DFT results

When CuPt-ordered Ga₂PAs is calculated with PET-OMAD-S (machine-learned potential), the frequency of the lowest Γ-point optical mode (negative values denote imaginary frequencies) is 64.86 cm⁻¹, the mean linear thermal expansivity at 300 K is 5.590 ×10⁻⁶ K⁻¹, the basal-plane linear expansion coefficient α⊥ at 300 K is 8.762 ×10⁻⁶ K⁻¹, the linear thermal expansion coefficient parallel to the c axis at 300 K is -0.753 ×10⁻⁶ K⁻¹, the overall Grueneisen parameter (T = 300 K) is 0.679 and the isobaric heat capacity at 300 K is 91.00 J/(mol K). Experiment gives GaP0.5As0.5 (alloy, F-43m) a linear thermal expansion coefficient of 5.91 10⁻⁶/K (lattice constant measurements).

We ran PET-OMAD-S (machine-learned potential) on YZr₃N₄ (Pm3̄m) and found that its frequency of the lowest Γ-point optical mode (negative values denote imaginary frequencies) is 189.5 cm⁻¹, its mean linear thermal expansivity at 300 K is 6.610 ×10⁻⁶ K⁻¹, its overall Grueneisen parameter (T = 300 K) is 1.688, its isobaric heat capacity at 300 K is 159.28 J/(mol K) and its entropy at 298.15 K is 150.16 J/(mol K).

When W₃Ir (Pm3̄n) is calculated with r2SCAN meta-GGA, the frequency of the lowest Γ-point optical mode (negative values denote imaginary frequencies) is 85.02 cm⁻¹, the mean linear thermal expansivity at 300 K is 6.617 ×10⁻⁶ K⁻¹, the overall Grueneisen parameter (T = 300 K) is 2.535, the isobaric heat capacity at 300 K is 100.12 J/(mol K) and the entropy at 298.15 K is 158.04 J/(mol K).

We ran PET-OMAD-S (machine-learned potential) on Sr₄SeTe₃ (Cmmm) and found that its frequency of the lowest Γ-point optical mode (negative values denote imaginary frequencies) is 49.62 cm⁻¹, its mean linear thermal expansivity at 300 K is 17.45 ×10⁻⁶ K⁻¹, its overall Grueneisen parameter (T = 300 K) is 1.667, its isobaric heat capacity at 300 K is 200.56 J/(mol K) and its entropy at 298.15 K is 358.32 J/(mol K).

We ran GGA-PBEsol on MgCu₂Cd (Fm3̄m) and found that its frequency of the lowest Γ-point optical mode (negative values denote imaginary frequencies) is 113.3 cm⁻¹, its mean linear thermal expansivity at 300 K is 20.40 ×10⁻⁶ K⁻¹, its overall Grueneisen parameter (T = 300 K) is 2.192, its isobaric heat capacity at 300 K is 99.44 J/(mol K) and its entropy at 298.15 K is 151.20 J/(mol K).

We ran GGA-PBEsol on monoclinic HfO₂ (P2₁/c) (at 4 GPa) and found that its frequency of the lowest Γ-point optical mode (negative values denote imaginary frequencies) is 135.2 cm⁻¹, its mean linear thermal expansivity at 300 K is 5.123 ×10⁻⁶ K⁻¹, its overall Grueneisen parameter (T = 300 K) is 0.954, its isobaric heat capacity at 300 K is 55.98 J/(mol K) and its entropy at 298.15 K is 53.67 J/(mol K). In the lab, HfO2 (P21/c) at ambient pressure shows a heat capacity of 60.3 J/(mol K) (298.15 K, evaluated compilation). In the lab, HfO2 (monoclinic, P21/c) at ambient pressure shows a linear thermal expansion coefficient of 6.5 10⁻⁶/K (273 to 673 K) and a standard entropy of 59.4 J/(mol K) (298 K).

We ran GGA-PBEsol on Sc₅GaN₆ (Pmmm) and found that its frequency of the lowest Γ-point optical mode (negative values denote imaginary frequencies) is 84.05 cm⁻¹, its mean linear thermal expansivity at 300 K is 9.608 ×10⁻⁶ K⁻¹, its overall Grueneisen parameter (T = 300 K) is 2.107, its isobaric heat capacity at 300 K is 234.2 J/(mol K) and its entropy at 298.15 K is 203.5 J/(mol K).

We ran GGA-PBEsol on anti-NiAs-type NbN and found that its frequency of the lowest Γ-point optical mode (negative values denote imaginary frequencies) is 176.6 cm⁻¹, its mean linear thermal expansivity at 300 K is 4.720 ×10⁻⁶ K⁻¹, its basal-plane linear expansion coefficient α⊥ at 300 K is 6.176 ×10⁻⁶ K⁻¹, its linear thermal expansion coefficient parallel to the c axis at 300 K is 1.809 ×10⁻⁶ K⁻¹, its overall Grueneisen parameter (T = 300 K) is 1.651 and its isobaric heat capacity at 300 K is 37.18 J/(mol K). Measurements on NbN (fcc, Fm-3m) find a linear thermal expansion coefficient of 10.1 10⁻⁶/K. Measurements on NbN (phase not stated) find a linear thermal expansion coefficient of 10.1 10⁻⁶/K (293 to 543 K) and a heat capacity of 38.99 J/(mol K) (298.15 K).

When Mg2CuGaS4 (I-42m) is calculated with GGA-PBEsol, the frequency of the lowest Γ-point optical mode (negative values denote imaginary frequencies) is 87.81 cm⁻¹, the orientationally averaged electronic relative permittivity εr,∞ is 5.918, the mean linear thermal expansivity at 300 K is 5.664 ×10⁻⁶ K⁻¹, the overall Grueneisen parameter (T = 300 K) is 0.662, the isobaric heat capacity at 300 K is 177.76 J/(mol K) and the entropy at 298.15 K is 225.28 J/(mol K).

We ran r2SCAN meta-GGA on SnSi₃ (Cmcm) and found that its frequency of the lowest Γ-point optical mode (negative values denote imaginary frequencies) is 61.58 cm⁻¹, its mean linear thermal expansivity at 300 K is 3.770 ×10⁻⁶ K⁻¹, its overall Grueneisen parameter (T = 300 K) is 0.591, its isobaric heat capacity at 300 K is 84.56 J/(mol K) and its entropy at 298.15 K is 97.84 J/(mol K).

We ran r2SCAN meta-GGA on Ni₂CuAl (P4/mmm) and found that its frequency of the lowest Γ-point optical mode (negative values denote imaginary frequencies) is 182.1 cm⁻¹, its mean linear thermal expansivity at 300 K is 11.07 ×10⁻⁶ K⁻¹, its overall Grueneisen parameter (T = 300 K) is 1.842, its isobaric heat capacity at 300 K is 92.64 J/(mol K) and its entropy at 298.15 K is 105.32 J/(mol K).

When SnSi₂ (C2/m) is calculated with r2SCAN meta-GGA, the frequency of the lowest Γ-point optical mode (negative values denote imaginary frequencies) is 75.41 cm⁻¹, the mean linear thermal expansivity at 300 K is 3.680 ×10⁻⁶ K⁻¹, the overall Grueneisen parameter (T = 300 K) is 0.556, the isobaric heat capacity at 300 K is 64.56 J/(mol K) and the entropy at 298.15 K is 80.28 J/(mol K).